Computed values

HfInAlMgO₆ (R3); WC; calculated band gap 3.60 eV
AgAlS₂ (silver aluminium sulfide) (P3m1), (101̄0)-plane biaxial strain: +1%; HSE06; calculated band gap 2.71 eV; vs lab value: AgAlS2 (I-42d): band gap 3.19 eV (the energy of the direct band-edge exciton, at 300 K, by thermoreflectance spectroscopy, on a single crystal)
KGeF2Cl (P21/m), (010) surface, 5.9 Å film; HISS; calculated band gap 5.58 eV
Am₂Fr₃Cl₈ (P1̄); HSE06; calculated band gap 0.15 eV
Zn5CdTe5Se (Cm); evGW0@r2SCAN; calculated band gap 1.90 eV
TcAgTlCl₆ (P3̄1c); HSE06; calculated band gap 2.27 eV
Ti₂Pu₂O₅S₂ (I4/mmm); r2SCAN; calculated band gap 0.00 eV
MoCrGaTe₄ (C2/m); r2SCAN+rVV10; calculated band gap 0.00 eV
Ga₂HgSi₆Se₂ (P3̄m1); r2SCAN+rVV10; calculated band gap 1.06 eV
C₁₄H₁₉NO₄S (P2₁); r2SCAN+rVV10; calculated band gap 3.87 eV
AlRu₆Ni (P4/mmm), same cell size and shape as NiCu₆Al; r2SCAN; calculated band gap 0.00 eV
Mg₂SrBaGe₂ (P4mm); r2SCAN; calculated band gap 0.00 eV